First-principles data

r²SCAN predicts that NiSi₂P₃ in Imm2, #44 has a plasma energy of 2.6 eV, a root mean square Fermi speed of 0.47 ×10⁶ m/s, a states of both spins at Fermi level of 0.21 per eV per atom, an electron phonon coupling lambda of 0.20, a transport electron phonon coupling of 0.23 and a phonon energy below which half of the transport coupling lies of 15 meV.
r²SCAN predicts that Ni2ZrAl in Fm-3m has a plasma energy of 4.5 eV, a root mean square Fermi speed of 0.38 ×10⁶ m/s, a coupling weighted logarithmic mean phonon energy of 8.7 meV, a coupling weighted root mean square phonon energy of 12 meV, a lambda times mean square phonon energy of 160 meV² and a phonon energy below which half of lambda lies of 8.2 meV.
PBEsol gives intermetallic EuMgPd in Pnma, #62 a plasma energy (carriers by spin, majority) of 2.0 eV, a states at Fermi level (carriers by spin, majority) of 0.49 per eV per atom, an electron phonon coupling lambda (carriers by spin, majority) of 0.14, a transport electron phonon coupling (carriers by spin, majority) of 0.15, a plasma energy (carriers by spin, minority) of 2.7 eV and a states at Fermi level (carriers by spin, minority) of 0.19 per eV per atom.
r²SCAN gives ScOsGe (scandium osmium germanide) in P6̄2m, #189 a plasma energy of 2.5 eV, a root mean square Fermi speed of 0.43 ×10⁶ m/s, a coupling weighted logarithmic mean phonon energy of 17 meV, a coupling weighted root mean square phonon energy of 20 meV, a lambda times mean square phonon energy of 150 meV² and a phonon energy below which half of lambda lies of 16 meV.
r²SCAN gives intermetallic TiTa₅Ir₂ in P4̄m2, #115 a plasma energy (a) of 3.8 eV and a plasma energy (c) of 4.1 eV.
r²SCAN predicts that intermetallic Y₂CoGa₈ in P4/mmm, #123 has a plasma energy (a) of 5.8 eV and a plasma energy (c) of 3.2 eV.
r²SCAN predicts that La₂RhN₃ (lanthanum rhodium nitride) in Immm, #71 has a plasma energy of 3.8 eV, a root mean square Fermi speed of 0.46 ×10⁶ m/s, a states of both spins at Fermi level of 0.39 per eV per atom, an electron phonon coupling lambda of 0.25, a transport electron phonon coupling of 0.30 and a phonon energy below which half of the transport coupling lies of 30 meV.
r²SCAN predicts that orthorhombic CuS has a plasma energy of 3.4 eV, a root mean square Fermi speed of 0.52 ×10⁶ m/s, a states of both spins at Fermi level of 0.28 per eV per atom, an electron phonon coupling lambda of 0.35, a transport electron phonon coupling of 0.35 and a phonon energy below which half of the transport coupling lies of 7.1 meV. In experiments on CuS (P63/mmc), the plasma energy is 4.02 eV (nanostructure, Drude fit).
r²SCAN gives Dy₄Sb₃ (dysprosium antimonide) in I4̄3d, #220 a plasma energy of 2.4 eV, a root mean square Fermi speed of 0.25 ×10⁶ m/s, a states of both spins at Fermi level of 0.95 per eV per atom, an electron phonon coupling lambda of 0.57, a transport electron phonon coupling of 0.60 and a phonon energy below which half of the transport coupling lies of 9.7 meV.
r²SCAN gives Hf2RhAu3 in P4mm a plasma energy of 3.4 eV, a root mean square Fermi speed of 0.42 ×10⁶ m/s, a coupling weighted logarithmic mean phonon energy of 6.9 meV, a coupling weighted root mean square phonon energy of 9.8 meV, a lambda times mean square phonon energy of 58 meV² and a phonon energy below which half of lambda lies of 7.2 meV.
r²SCAN predicts that Ta3Ga2 in P4/mbm has a plasma energy of 3.9 eV, a root mean square Fermi speed of 0.57 ×10⁶ m/s, a coupling weighted logarithmic mean phonon energy of 15 meV, a coupling weighted root mean square phonon energy of 18 meV, a lambda times mean square phonon energy of 70 meV² and a phonon energy below which half of lambda lies of 14 meV.
PBEsol + SOC gives Pt₅InAs (platinum indium arsenide) in P4/mmm, #123 a plasma energy of 2.8 eV, a root mean square Fermi speed of 0.63 ×10⁶ m/s, a states of both spins at Fermi level of 0.12 per eV per atom, an electron phonon coupling lambda of 0.10, a transport electron phonon coupling of 0.11 and a phonon energy below which half of the transport coupling lies of 10 meV.
PBEsol gives intermetallic Co₅Al in Cmmm, #65 a plasma energy (carriers by spin, majority) of 3.6 eV, a states at Fermi level (carriers by spin, majority) of 0.24 per eV per atom, an electron phonon coupling lambda (carriers by spin, majority) of 0.12, a transport electron phonon coupling (carriers by spin, majority) of 0.13, a plasma energy (carriers by spin, minority) of 2.6 eV and a states at Fermi level (carriers by spin, minority) of 1.15 per eV per atom.
PBEsol + SOC gives BiNiSe (bismuth nickel selenide) in P2₁3, #198 a plasma energy of 2.8 eV, a root mean square Fermi speed of 0.32 ×10⁶ m/s, a coupling weighted logarithmic mean phonon energy of 14 meV, a coupling weighted root mean square phonon energy of 16 meV, a lambda times mean square phonon energy of 85 meV² and a phonon energy below which half of lambda lies of 15 meV.
r²SCAN predicts that intermetallic Nb₂Cr₃Al in R3̄m, #166 has a plasma energy (a) of 4.4 eV and a plasma energy (c) of 3.9 eV.
r²SCAN gives SmAuSb₂ (samarium gold antimonide) in P4/nmm, #129 a plasma energy of 4.9 eV, a root mean square Fermi speed of 0.79 ×10⁶ m/s, a states of both spins at Fermi level of 0.37 per eV per atom, an electron phonon coupling lambda of 0.50, a transport electron phonon coupling of 0.60 and a phonon energy below which half of the transport coupling lies of 12 meV.
r²SCAN gives Ti₆C₂N in P4₂/mnm, #136 a plasma energy of 3.7 eV, a root mean square Fermi speed of 0.35 ×10⁶ m/s, a states of both spins at Fermi level of 0.56 per eV per atom, an electron phonon coupling lambda of 0.37, a transport electron phonon coupling of 0.39 and a phonon energy below which half of the transport coupling lies of 30 meV.
r²SCAN gives BaPd₂Si₂ (barium palladium silicide) in Cmcm, #63 a plasma energy of 3.4 eV, a root mean square Fermi speed of 0.63 ×10⁶ m/s, a coupling weighted logarithmic mean phonon energy of 14 meV, a coupling weighted root mean square phonon energy of 21 meV, a lambda times mean square phonon energy of 120 meV² and a phonon energy below which half of lambda lies of 15 meV.
r²SCAN gives Nb2CS MAX phase in P63/mmc a plasma energy of 4.9 eV, a root mean square Fermi speed of 0.53 ×10⁶ m/s, a states of both spins at Fermi level of 0.46 per eV per atom, an electron phonon coupling lambda of 0.93, a transport electron phonon coupling of 1.02 and a phonon energy below which half of the transport coupling lies of 16 meV.
r²SCAN gives Nb5Ge3 in I4/mcm a plasma energy (a) of 3.8 eV and a plasma energy (c) of 3.7 eV.
r²SCAN predicts that intermetallic La₃MgIn₂ in P3̄m1, #164 has a plasma energy of 2.1 eV, a root mean square Fermi speed of 0.26 ×10⁶ m/s, a states of both spins at Fermi level of 0.76 per eV per atom, an electron phonon coupling lambda of 0.46, a transport electron phonon coupling of 0.54 and a phonon energy below which half of the transport coupling lies of 6.5 meV.
r²SCAN gives intermetallic VWMo₂ in Fm3̄m, #225 a plasma energy of 7.5 eV, a root mean square Fermi speed of 0.85 ×10⁶ m/s, a states of both spins at Fermi level of 0.45 per eV per atom, an electron phonon coupling lambda of 0.23, a transport electron phonon coupling of 0.23 and a phonon energy below which half of the transport coupling lies of 28 meV.
PBEsol + SOC predicts that TiGeSb in P4/nmm, #129 has a plasma energy of 3.9 eV, a root mean square Fermi speed of 0.50 ×10⁶ m/s, a coupling weighted logarithmic mean phonon energy of 20 meV, a coupling weighted root mean square phonon energy of 23 meV, a lambda times mean square phonon energy of 150 meV² and a phonon energy below which half of lambda lies of 19 meV.
r²SCAN predicts that intermetallic CaZn₂ in P6₃/mmc, #194 has a plasma energy (a) of 4.7 eV and a plasma energy (c) of 4.7 eV.